First-principles data

PET-OMat-S (machine-learned potential) gives SrCo4P3 (space group P4/mmm) a volume of 14.5 Å³ per atom. r²SCAN gives FrOsF6 (space group R-3m, rhombohedral) a volume of 19.6 Å³ per atom. GGA-PBEsol gives CuAl7 (space group Fm-3m) a volume of 15.4 Å³ per atom. r²SCAN gives ordered In0.25Al0.75As0.125P0.125Sb0.75 (space group Cm, monoclinic) (-1.5% biaxial strain in the (001) plane) a volume of 28.1 Å³ per atom. r²SCAN predicts that NiIrO3 (space group R-3) has a volume of 10.3 Å³ per atom. PET-OMat-S (machine-learned potential) gives IrNiCu2 (space group C2/m, monoclinic) (-1% biaxial strain in the (100) plane) a volume of 12.2 Å³ per atom. r2SCAN+rVV10 gives Ag2BeCl4 (space group I-42m, tetragonal) a volume of 20.9 Å³ per atom. PET-OMat-S (machine-learned potential) gives FeGa (space group Pm-3m, cubic) a volume of 12.1 Å³ per atom. Experiment gives FeGa (R-3m) a volume of 13.33 Å³/atom (diffraction). r²SCAN predicts that BaAgInSn2 (space group I4mm, tetragonal) has a volume of 28.7 Å³ per atom. r²SCAN gives Cs2TlRhCl6 (space group Fm-3m, cubic) a volume of 30.4 Å³ per atom. PET-OMat-S (machine-learned potential) predicts that CrVZrN3 (space group P3m1) (+1.5% biaxial strain in the (0001) plane) has a volume of 10.0 Å³ per atom. r²SCAN predicts that CsSnTe2 (space group I4/mcm, tetragonal) has a volume of 40.9 Å³ per atom. r²SCAN predicts that Fe3Al (space group Fm-3m) has a volume of 12.1 Å³ per atom. MACE-MPA-0 (machine-learned potential) predicts that MgPt2In (space group P4/mmm) has a volume of 16.9 Å³ per atom. r²SCAN gives Ca2Mg2As2O (space group I4/mmm, tetragonal) a volume of 19.0 Å³ per atom. PET-MAD-S 1.6 (machine-learned potential) predicts that Ba4Cd2BiAsSb2 (space group Pm, monoclinic) has a volume of 36.8 Å³ per atom. r2SCAN+U predicts that ordered SrMg0.75Cd0.25CoP2O8 (space group P1, triclinic) has a volume of 11.9 Å³ per atom. r2SCAN+rVV10 gives AgZn2GaTe4 (space group I-42m, tetragonal) a volume of 29.1 Å³ per atom. r²SCAN gives Ca7Ge2NbN9 (space group P21/m) a volume of 14.6 Å³ per atom. r²SCAN predicts that Y2Au3Al4Ge (space group P-4m2) has a volume of 19.4 Å³ per atom. r2SCAN+rVV10 gives ordered KAsSe1.5S0.5 (space group P1, triclinic) a volume of 29.7 Å³ per atom. PET-MAD-S 1.6 (machine-learned potential) gives Sr3Ca3SeTeS4 (space group C2) a volume of 27.4 Å³ per atom. r²SCAN gives MgTiRhIr (space group F-43m, cubic) a volume of 14.5 Å³ per atom. r2SCAN+rVV10 predicts that La3AlVSe7 (space group P6_3, hexagonal) has a volume of 25.5 Å³ per atom. r²SCAN gives Sr2PtAu (space group P4/mmm) a volume of 26.1 Å³ per atom. r²SCAN gives DyCu3Mn4O12 (space group Im-3) a volume of 9.4 Å³ per atom. PET-OMat-S (machine-learned potential) predicts that Ba2IrNiZn6 (space group R-3m) has a volume of 22.3 Å³ per atom. r²SCAN predicts that Cs3PuF7 (space group Cm, monoclinic) has a volume of 24.3 Å³ per atom. LDA predicts that ordered Cd0.75Hg0.25Se (space group Pm, monoclinic) has a volume of 27.7 Å³ per atom. PET-MAD-S 1.6 (machine-learned potential) predicts that ordered PbS0.2Se0.8 (space group C2/m, monoclinic) (+1% biaxial strain in the (001) plane) has a volume of 29.3 Å³ per atom. r²SCAN predicts that FeIrAl2 (space group P4/mmm, tetragonal) has a volume of 13.1 Å³ per atom. rVV10 gives laitakarite (Bi4Se2S) a volume of 31.0 Å³ per atom.